1. RbBe₂(BO₃)F₂ [R32]: r²SCAN ρ 2.96 g/cc, decomposition energy (negative if stable) -31 meV/atom, cohesive energy of the solid 5.80 eV atom⁻¹
2. MnRuI₆ [P312]: r²SCAN+U+rVV10 formation energy per atom -0.36 eV atom⁻¹
3. HfCo₃B₂ [Cmmm], without spin polarization: GGA-PBE modulus of elasticity in shear 153 GPa, Young's modulus 383 GPa
4. BaTiSi3O9 [P-6c2]: r²SCAN+rVV10 total magnetic moment per atom 0.00 μB/atom
5. HgBr2 [Cmc21]: r²SCAN+D4 volume 32.8 Å³ per atom [experiment: volume = 32.73 Å³/atom (diffraction)]
6. α-Sr2CrO4 [I4/mmm], start: r²SCAN: G0W0 from r²SCAN CBM spin splitting (G0W0, r²SCAN starting point) 0.00 eV, VBM spin splitting from G0W0 with an r2SCAN starting point 0.00 eV
7. Ba₂GaTaO₆ [Fm3̄m]: r²SCAN formation energy per atom -3.01 eV atom⁻¹
8. BiTh₃Se₄Br [Pm]: HSEsol volume 26.2 Å³ per atom
9. Tl₂MoO₂F₄ [Cm]: r²SCAN volume 16.7 Å³ per atom
10. Pd₇Ga₃ [C2/m]: a learned potential, Reuss's bound at 300 K, on a structure that the potential relaxed and DFT didn't MLIP-predicted bulk modulus (Reuss average) at 300 K 168.1 GPa
11. scheelite-type NaReO₄: r²SCAN electron density-of-states effective mass 3.29 m_0, smallest principal value of the conduction-band effective mass tensor 2.48 m_0, m*_e along the heaviest axis 5.67 m_0, splitting between the lowest and next conduction bands at the conduction band minimum 0.29 eV, hole density-of-states effective mass 7.61 m_0, m_h* along the lightest direction 3.85 m_0
12. K₂Cu(SO₄)₂·2H₂O [P2₁/c]: r²SCAN+rVV10 (remark: the magnetic order is undecided) largest atomic magnetic moment 0.73 μ_B, volume magnetization μ_0M 0.05 T, energetic preference for ferromagnetism over the lowest-lying alternative ordering 0.0 meV per magnetic atom
13. spinel CdAl₂O₄: GGA-PBEsol bulk modulus 187 GPa
14. Zr₅CAs₃ [P6₃/mcm]: r²SCAN ρ 7.34 g/cc, decomposition energy (negative if stable) 56 meV/atom, cohesive energy of the solid 6.11 eV atom⁻¹, density of states at the Fermi level 0.56 per eV per atom
15. CoSBr [F4̄3m]: r²SCAN+rVV10 volume 19.4 Å³ per atom
16. cubic BAs [F4̄3m], +0.8% (111) biaxial strain: GGA-PBE average electron effective mass 0.30 m_0
17. SrBe(OH)₄ [P2₁]: r²SCAN ρ 3.08 g/cc, decomposition energy (negative if stable) 24 meV/atom, cohesive energy of the solid 4.51 eV atom⁻¹
18. Ca₃SbN [P6₃/mmc]: r²SCAN total magnetic moment per atom 0.00 μB/atom
19. hexagonal Li3P [P63/mmc], +1% biaxial strain in the (0001) plane: PBEsol+D3 min. optical phonon freq. at Γ (imag. as negative) 125.3 cm-1
20. CaNiN [P4₂/mmc]: r²SCAN minimum eigenvalue of the electron-phonon resistivity tensor ρ_e-ph at 300 K 2.90 uOhm cm, maximum-to-minimum directional resistivity ratio 41.81, temperature coefficient of resistivity (TCR) due to electron-phonon scattering at 300 K, calculated with r2SCAN 0.452 % per K
21. LiYPd [P6̄2m]: r²SCAN ρ 5.57 g/cc, cohesive energy of the solid 3.85 eV atom⁻¹, density of states at the Fermi level 0.632 per eV per atom
22. K₃P [Fm3̄m]: GGA-PBEsol (remark: doubtful) harmonic average of the effective mass of holes over crystal directions 1.141 m_0
23. YInF6 [P4/mmm]: HSE06@PBE calculated minimum direct band gap 7.285 eV
24. gamma-TiAl [P4/mmm], uniaxial [110] strain of -2.4%: GGA-PBEsol calculated E_g 0.00 eV [experiment: unstrained TiAl (phase not stated): band gap = 0 eV (metallic, no gap)]
25. PbTiS₃ [P4mm]: GGA-PBEsol formation energy per atom -0.94 eV atom⁻¹
26. NaSn [P4/mmm], using the NaBi cell parameters: GGA-PBEsol (remark: doubtful: the k-mesh, or the interpolation on it, may be too coarse) mean density of states in a window of roughly ±0.2 eV centred on E_F 0.498 states/eV per atom
27. TaNbW₄ [Cmme], (2,2) superlattice: GGA-PBEsol mean density of states in a window of roughly ±0.4 eV centred on E_F 0.496 states/eV per atom
28. HfSb [P6₃/mmc]: r²SCAN+rVV10 formation energy per atom -0.56 eV atom⁻¹
29. 2H-PbI₂ [P3̄m1]: r²SCAN+rVV10 frequency of the lowest-lying optical mode 59 cm-1, maximum zone-center phonon frequency with LO-TO splitting 125 cm-1
30. PdPtCl4 [Pc], sheet, 1 layer: PBE+D3(BJ) cleavage energy 0.37 J m-2
31. CuPt-ordered In₂PAs [R3m]: PET-OMAD-S (machine-learned potential) bulk modulus 59 GPa
32. AlSiCN [Pmc2₁]: r²SCAN total magnetic moment per atom 0.00 μB/atom